First-principles data

MACE-MPA-0+D3(BJ) (machine-learned potential) predicts that AlSBr (Pmn21) has a lowest Γ-point phonon frequency excluding acoustic modes (imaginary reported as negative) of 42.94 1/cm.
r²SCAN with HSE06 band edges predicts that substitutional chromium on the germanium site (CrGe) in CaGeO3 garnet (4a site (0, 0.25, 0.12), most favorable growth conditions for the defect) (remark: further charges may be stable) has a formation energy in the +2 charge state with the Fermi level at the valence band maximum of -3.86 eV.
r2SCAN predicts that double perovskite Ca3TeO6 has an elastic stiffness constant C46 of -6.0 GPa.
r2SCAN predicts that orthorhombic InB3O6 (Ibam, #72) has a B/G ratio of 2.66, a longitudinal sound velocity v_L of 7.45 km/s, a transverse wave speed c_T of 3.73 km/s, an average elastic wave velocity v_m of 4.18 km/s, a characteristic Debye temperature Θ of 593 K and an amorphous limit of the lattice thermal conductivity of 1.9 W/(m·K).
r2SCAN gives TmOsB4 (Pbam) a ratio of absorption cross-section to particle volume for a small sphere suspended in water at wavelengths of 400 to 700 nm of 11 μm²/μm³ and a ratio of absorption cross-section to particle volume for a small sphere suspended in water at wavelengths of 700 to 1350 nm of 6.8 μm²/μm³.
PBEsol gives tetragonal MgLa3Ce3Sn (P-4m2, #115) (ε_biax = +2% in the (110) plane) a magnetic moment per atom of 0.34 μB per atom.
Experimentally, undoped GaP0.5As0.5 (alloy, F-43m) has a band gap of 2.0 eV (300 K). HSE06 gives a disordered solid solution of GaAs0.5P0.5 (P63mc, #186) a calculated band gap E_g of 1.77 eV.
r²SCAN+U gives trigonal Ba3CeMn2O9 (P-3m1, #164) an effective mass of holes in the a–b plane of 2.5 mₑ and a hole effective mass along the c axis of 6.5 mₑ.
r²SCAN+SOC gives Pt2CuLi (Pmmm) a formation energy of -0.30 eV/atom.
r2SCAN predicts that orthorhombic Sc5ZrIn2 (Pbam, #55) has a bandwidth of spin-wave excitations of 699 meV.
PET-OMAD-S (machine-learned potential) predicts that orthorhombic In2Al2NP3 (Pmm2, #25) has a lowest Γ-point phonon frequency excluding acoustic modes (imaginary reported as negative) of 65.20 1/cm.
r²SCAN+rVV10 gives monoclinic HgInIBr4 (C2/m, #12) a mean Hg Bader volume of 25.4 Å³, a mean In Bader volume of 19.0 Å³, a mean I Bader volume of 47.4 Å³ and a mean Br Bader volume of 40.1 Å³.
r2SCAN gives orthorhombic Be(OH)2 (P212121, #19) (remark: signs depend on the cell's orientation) a linear electrooptic coefficient r63 (electronic only) of 0.28 pm/V, a linear electrooptic coefficient r41 (electronic only) of 0.28 pm/V and a linear electrooptic coefficient r52 (electronic only) of 0.28 pm/V.
r2SCAN gives tetragonal MnCoGa2 (P4/mmm, #123) a largest sphere-integrated spin magnetisation of 3.38 Bohr magnetons.
r²SCAN+rVV10 gives monoclinic RbTmCl4 (C2/c, #15) a main component V_zz of the EFG tensor at Rb of -3.51 ×10²¹ V/m², a η of the EFG at Rb of 0.26, a Rb quadrupolar coupling magnitude of 11.3 MHz and a highest nuclear quadrupole resonance frequency of rubidium of 5.73 MHz.
PBEsol predicts that trigonal Mg3Hg3S4Se2 (P3m1, #156) (in the Cd3Hg3S4Se2 lattice) has a lowest Γ-point phonon frequency excluding acoustic modes (imaginary reported as negative) of 20.37 1/cm.
r2SCAN predicts that a neutral copper-site vacancy (VCu) in L12 CuAu3 has a change in net spin moment caused by a single vacancy of 0.00 Bohr magnetons.
r2SCAN gives cubic BiNi2O4 (Fd-3m, #227) a local magnetic moment on Bi of -0.03 Bohr magnetons and a local magnetic moment on Ni of 1.50 Bohr magnetons.
r2SCAN predicts that LaY2Mg3Pt3 (Amm2) has a calculated band gap E_g of 0.00 eV.
HSE06+SOC predicts that electrons as charge carriers in hexagonal Ca3GaN3 (P63/m, #176) has a Seebeck coefficient at room temperature and a carrier concentration of 1e+18 cm⁻³ of -326 uV/K, a Seebeck coefficient at room temperature and a carrier concentration of 1e+19 cm⁻³ of -146 uV/K and a Seebeck coefficient at room temperature and a carrier concentration of 1e+20 cm⁻³ of -40 uV/K.
r²SCAN+U gives Cs2UCl7 (C2/c) a saturation magnetic polarisation J_s of 0.034 T.
r2SCAN gives substitutional lead on the boron site (PbB) in tetragonal Mg3BN3 (P4/mmm, #123) (1/8 substitution) (remark: doubtful) a net spin magnetic moment per cell of 0.333 Bohr magnetons and a maximum local spin moment of 0.154 Bohr magnetons.
r2SCAN predicts that orthorhombic Sc6MgAg5 (Immm, #71) has a Sc-3d N(E_F) per eV per Sc atom of 0.94 and an Ag-4d N(E_F) per eV per Ag atom of 0.061.
r²SCAN+rVV10 gives SrCa4Te5 (I4/mmm) a square root of the c-axis mean-square displacement (MSD) of Sr at 298 K of 0.109 Å, a root-mean-square displacement of strontium perpendicular to the c axis at 298 K of 0.097 Å, a square root of the c-axis mean-square displacement (MSD) of Ca at 298 K of 0.109 Å, a root-mean-square displacement of calcium perpendicular to the c axis at 298 K of 0.113 Å, a square root of the c-axis mean-square displacement (MSD) of Te at 298 K of 0.100 Å and a root-mean-square displacement of tellurium perpendicular to the c axis at 298 K of 0.102 Å.